Calculated properties

Experiment gives BaMn2As2 (I4/mmm) a = 4.169, c = 13.473 Å (tetragonal ThCr2Si2-type, single crystal, 293 K, single-crystal x-ray diffraction). With BLYP, we obtain for BaMn2As2 (space group I4/mmm) an a of 4.185 Å and a lattice constant c of 13.716 Å.